Simulation summary

At the the RPA on formation and cohesion (on r2SCAN's orbitals) level, cubic Pb₂MgWO₆ shows a formation energy in the random phase approximation of -2.07 eV/atom and a RPA atomization energy per atom of 5.12 eV/atom. At the the RPA on formation and cohesion (on r2SCAN's orbitals) level, D023 ZrAl3 in I4/mmm (remark: from hcp Zr) shows a formation energy in the random phase approximation of -0.52 eV/atom. Measurements on ZrAl3 (I4/mmm) find a formation enthalpy of -206.4 kJ/mol (D023 tetragonal (tI16), 298 K, solution calorimetry in liquid Al). According to the RPA on formation and cohesion (on r2SCAN's orbitals), LiZn₂ScS₄ in P-3m1 has a formation energy in the random phase approximation of -1.48 eV/atom and a RPA atomization energy per atom of 3.79 eV/atom. According to the RPA on formation and cohesion (on r2SCAN's orbitals), LaPt in Cmcm has a formation energy in the random phase approximation of -1.12 eV/atom. Experiment gives LaPt (Cmcm) a formation enthalpy of -199 kJ/mol (298 K, high temperature calorimetry).